Sb6S2O15 (Ccc2, Z = 4, diffraction) by measurement -> unit cell volume 1350 Å³
SrF2 (fluorite type, Fm-3m, 12 atoms per cell) by measurement -> unit cell volume 195.1 Å³
Lu(FeGe)6 (P6/mmm, 13 atoms per cell, powder X-ray diffraction) by measurement -> unit cell volume 181.9 Å³
RbH2PO4 (I-42d, 32 atoms per cell, 298 K) by measurement -> unit cell volume 422.3 Å³